Within r2SCAN, cubic Rh6SnSb (Fm-3m, No. 225) is found to have a plasma energy ħω_p of 3.8 eV, a ⟨v_F²⟩^(1/2) of 0.32 ×10⁶ m/s, a logarithmic average phonon frequency ω_log of 16 meV, a λ-weighted rms phonon frequency √⟨ω²⟩ of 17 meV, a λ⟨ω²⟩ of 140 meV² and an energy below which phonons contribute 50% of the EPC constant λ of 16 meV. tetragonal YNiB4 (I4/mmm, No. 139) was studied in r2SCAN, where its plasma energy ħω_p equals 2.8 eV, its ⟨v_F²⟩^(1/2) equals 0.33 ×10⁶ m/s, its logarithmic average phonon frequency ω_log equals 41 meV, its λ-weighted rms phonon frequency √⟨ω²⟩ equals 58 meV, its λ⟨ω²⟩ equals 900 meV² and its energy below which phonons contribute 50% of the EPC constant λ equals 46 meV. Within r2SCAN, tetragonal Y2CuAuAl6 (P4mm, No. 99) is found to have a plasma energy ħω_p of 4.3 eV, a ⟨v_F²⟩^(1/2) of 0.74 ×10⁶ m/s, a N(E_F) for both spins of 0.24 per eV per atom, a dimensionless electron–phonon coupling (EPC) strength λ of 0.25, a λ_tr of 0.26 and a median phonon energy weighted by α_tr²F(ω)/ω of 15 meV. orthorhombic Ru5PdAl6 (Immm, No. 71) was studied in r2SCAN, where its a-axis plasma energy equals 5.5 eV, its ω_p (E ∥ b) equals 5.2 eV and its c-axis plasma frequency equals 4.4 eV. orthorhombic EuPdIn2 (Cmcm, No. 63) was studied in PBEsol, where its ω_p for majority-spin electrons equals 2.4 eV, its majority-spin density of states at the Fermi level equals 0.48 per eV per atom, its EPC constant λ (majority spin) equals 0.20, its transport e-ph coupling strength of majority-spin electrons equals 0.22, its Drude plasma energy ħω_p in the minority-spin channel equals 3.1 eV and its minority-spin density of states at the Fermi level equals 0.19 per eV per atom. Within r2SCAN, tetragonal Sr2Cu3AlGe4 (P-4m2, No. 115) is found to have a plasma energy ħω_p of 4.5 eV, a ⟨v_F²⟩^(1/2) of 0.72 ×10⁶ m/s, a N(E_F) for both spins of 0.29 per eV per atom, a dimensionless electron–phonon coupling (EPC) strength λ of 0.35, a λ_tr of 0.35 and a median phonon energy weighted by α_tr²F(ω)/ω of 14 meV. Within r2SCAN, hexagonal ErPtSn (P-62m, No. 189) is found to have an a-axis plasma energy of 2.4 eV and a c-axis plasma frequency of 4.1 eV. orthorhombic TaW3 (Immm, No. 71) was studied in r2SCAN, where its plasma energy ħω_p equals 6.6 eV, its ⟨v_F²⟩^(1/2) equals 0.91 ×10⁶ m/s, its logarithmic average phonon frequency ω_log equals 18 meV, its λ-weighted rms phonon frequency √⟨ω²⟩ equals 20 meV, its λ⟨ω²⟩ equals 66 meV² and its energy below which phonons contribute 50% of the EPC constant λ equals 20 meV. Within r2SCAN, HoCd3 (Cmcm) is found to have a plasma energy ħω_p of 4.8 eV, a ⟨v_F²⟩^(1/2) of 0.69 ×10⁶ m/s, a logarithmic average phonon frequency ω_log of 9.0 meV, a λ-weighted rms phonon frequency √⟨ω²⟩ of 11 meV, a λ⟨ω²⟩ of 39 meV² and an energy below which phonons contribute 50% of the EPC constant λ of 9.2 meV. tetragonal Pd2Si (dipalladium silicide) (I4/mmm, No. 139) was studied in r2SCAN, where its a-axis plasma energy equals 6.2 eV and its c-axis plasma frequency equals 8.7 eV. In the lab, Pd2Si (P-62m) shows a plasma energy of 2.8 eV (Drude fit to optical constants). hexagonal SrPdAs (P6_3/mmc, No. 194) was studied in r2SCAN, where its plasma energy ħω_p equals 4.7 eV, its ⟨v_F²⟩^(1/2) equals 0.57 ×10⁶ m/s, its N(E_F) for both spins equals 0.60 per eV per atom, its dimensionless electron–phonon coupling (EPC) strength λ equals 0.52, its λ_tr equals 0.61 and its median phonon energy weighted by α_tr²F(ω)/ω equals 9.8 meV. YIr3B2 (P6/mmm) was studied in PBEsol with spin–orbit coupling, where its plasma energy ħω_p equals 4.1 eV, its ⟨v_F²⟩^(1/2) equals 0.51 ×10⁶ m/s, its logarithmic average phonon frequency ω_log equals 10 meV, its λ-weighted rms phonon frequency √⟨ω²⟩ equals 22 meV, its λ⟨ω²⟩ equals 390 meV² and its energy below which phonons contribute 50% of the EPC constant λ equals 7.8 meV. Within PBEsol with spin–orbit coupling, tetragonal La2NiPt3Si4 (P-4m2, No. 115) is found to have a plasma energy ħω_p of 3.9 eV, a ⟨v_F²⟩^(1/2) of 0.41 ×10⁶ m/s, a logarithmic average phonon frequency ω_log of 12 meV, a λ-weighted rms phonon frequency √⟨ω²⟩ of 18 meV, a λ⟨ω²⟩ of 240 meV² and an energy below which phonons contribute 50% of the EPC constant λ of 11 meV. hexagonal Co3Pd (P6_3/mmc, No. 194) was studied in PBEsol, where its ω_p for majority-spin electrons equals 4.9 eV, its majority-spin density of states at the Fermi level equals 0.14 per eV per atom, its EPC constant λ (majority spin) equals 0.069, its transport e-ph coupling strength of majority-spin electrons equals 0.067, its Drude plasma energy ħω_p in the minority-spin channel equals 2.6 eV and its minority-spin density of states at the Fermi level equals 0.49 per eV per atom. rock-salt YAs (Fm-3m) was studied in r2SCAN, where its plasma energy ħω_p equals 1.7 eV, its ⟨v_F²⟩^(1/2) equals 0.61 ×10⁶ m/s, its N(E_F) for both spins equals 0.08 per eV per atom, its dimensionless electron–phonon coupling (EPC) strength λ equals 0.10, its λ_tr equals 0.10 and its median phonon energy weighted by α_tr²F(ω)/ω equals 22 meV. Within PBEsol with spin–orbit coupling, tetragonal HfAg (P4/nmm, No. 129) is found to have a plasma energy ħω_p of 4.5 eV, a ⟨v_F²⟩^(1/2) of 0.52 ×10⁶ m/s, a logarithmic average phonon frequency ω_log of 12 meV, a λ-weighted rms phonon frequency √⟨ω²⟩ of 14 meV, a λ⟨ω²⟩ of 47 meV² and an energy below which phonons contribute 50% of the EPC constant λ of 12 meV. Within r2SCAN, tetragonal Sc4GeSe3 (I4/mmm, No. 139) is found to have a plasma energy ħω_p of 4.2 eV, a ⟨v_F²⟩^(1/2) of 0.58 ×10⁶ m/s, a N(E_F) for both spins of 0.41 per eV per atom, a dimensionless electron–phonon coupling (EPC) strength λ of 0.30, a λ_tr of 0.39 and a median phonon energy weighted by α_tr²F(ω)/ω of 21 meV. orthorhombic LaPtSi2 (Cmcm, No. 63) was studied in PBEsol with spin–orbit coupling, where its plasma energy ħω_p equals 4.2 eV, its ⟨v_F²⟩^(1/2) equals 0.59 ×10⁶ m/s, its N(E_F) for both spins equals 0.36 per eV per atom, its dimensionless electron–phonon coupling (EPC) strength λ equals 0.37, its λ_tr equals 0.36 and its median phonon energy weighted by α_tr²F(ω)/ω equals 20 meV. Within r2SCAN, tetragonal BaIr2B2 (I4/mmm, No. 139) is found to have a plasma energy ħω_p of 3.2 eV, a ⟨v_F²⟩^(1/2) of 0.57 ×10⁶ m/s, a N(E_F) for both spins of 0.22 per eV per atom, a dimensionless electron–phonon coupling (EPC) strength λ of 0.30, a λ_tr of 0.30 and a median phonon energy weighted by α_tr²F(ω)/ω of 23 meV. Within r2SCAN, Pt2Mo-type VNi2 (Immm, No. 71) is found to have a plasma energy ħω_p of 5.4 eV, a ⟨v_F²⟩^(1/2) of 0.39 ×10⁶ m/s, a N(E_F) for both spins of 0.81 per eV per atom, a dimensionless electron–phonon coupling (EPC) strength λ of 0.38, a λ_tr of 0.44 and a median phonon energy weighted by α_tr²F(ω)/ω of 24 meV. Within PBEsol with spin–orbit coupling, orthorhombic Y3SiTe2 (Immm, No. 71) is found to have an a-axis plasma energy of 3.7 eV, an ω_p (E ∥ b) of 4.0 eV and a c-axis plasma frequency of 3.3 eV.